Computed values

DFT (PBEsol) gives t-lanthanum vanadate (LaVO4) a mean coefficient of linear thermal expansion at room temperature of 3.305 ppm/°C, a heat-capacity-weighted average of the mode Grüneisen parameters at room temperature of 0.528, a C$_{p}$ at room temperature of 114.00 J/(mol K) and an entropy at 298.15 K of 127.56 J/(mol K). In experiments on LaVO4 (P21/c), the linear thermal expansion coefficient is 9.74 10⁻⁶/K (303 to 1173 K, high-temperature powder XRD).